Computed values

compound, symmetry, system, functional, remark, result, expt.
CaAl₂SiO₆, "C2, no. 5", -, r2SCAN, -, high-frequency dielectric constant 2.98; lattice contribution to the static dielectric constant 5.89; optical index n 1.73; linear birefringence 0.034; electronic zero-frequency reflectivity R(0) 0.071; αel 9.99 Å³ per formula unit, "CaAl2SiO6 (clinopyroxene, C2/c): refractive index 1.71 (at 589 nm, least principal value)"
zirconium silicate, "I4₁/amd, no. 141", pair made of Si-site Al and Si-site Al (AlSi–AlSi), PBE0, the host may rearrange around Al_Si–Al_Si(+1), "E_bind (Al_Si⁰ + Al_Si¹⁺ ⇌ (Al_Si-Al_Si)¹⁺, isolated defects minus complex) 1.10 eV", -
Cr2N, P-31m, -, r2SCAN, -, plasma energy ħω_p 2.27 eV; Fermi-surface rms average of vF 2.21 ×10⁵ m/s; product of resistivity and mean free path 23.0 ×10⁻¹⁶ Ω m²; lowest plasma frequency ωp 2.11 eV; maximum plasma frequency 2.56 eV; resistivity–mean free path product along the best axis 18.3 ×10⁻¹⁶ Ω m², -
Sc(TeO₃)F, "Pnna, no. 52", F monovacancy (VF), r2SCAN with HSE06 band edges, further charges may be stable, "zero-phonon energy for hole capture at a centre of charge -1 2.95 eV; structural relaxation energy after a defect of charge -1 captures a hole 1.60 eV; average vibrational quantum for hole capture by a center of charge -1 43 meV; classical barrier height Eb for nonradiative h⁺ capture at q = -1 0.29 eV; free-to-bound emission peak (radiative hole capture, initial q = -1) 1.36 eV; photoluminescence linewidth at 300 K for recombination of a valence-band hole with the defect in charge state -1 0.75 eV", -
TiMn₄Pd₁₅, "P4/mmm, no. 123", -, r2SCAN, -, electric field gradient Vzz at Ti -0.39 ×10²¹ V/m²; EFG asymmetry parameter η at the Ti site 0.00; Ti quadrupolar coupling magnitude 2.34 MHz; highest pure quadrupole resonance frequency of titanium 0.501 MHz, -
ScIrIn2, Cmcm, -, r2SCAN, -, total DOS at the Fermi energy calculated with SOC 0.46 per eV per atom, -
magnesium orthogermanate, "I-42d, no. 122", -, SG4, -, average volume per atom 12.0 A^3/atom, Mg2GeO4 (Fd-3m): volume 10.01 Å³/atom (diffraction)
Mg2ZnP2, P3m1, "Zn vacancy, in the growth that favours it most", r2SCAN with HSE06 band edges, further charges may be stable, formation energy E_f of the defect with charge +4 for a Fermi level at the top of the valence band 1.98 eV; formation energy E_f of the defect with charge +3 for a Fermi level at the top of the valence band 2.20 eV; formation energy E_f of the defect with charge +2 for a Fermi level at the top of the valence band 2.04 eV; formation energy E_f of the defect with charge +1 for a Fermi level at the top of the valence band 2.96 eV; formation energy E_f of the defect with charge -2 for a Fermi level at the top of the valence band 2.31 eV, -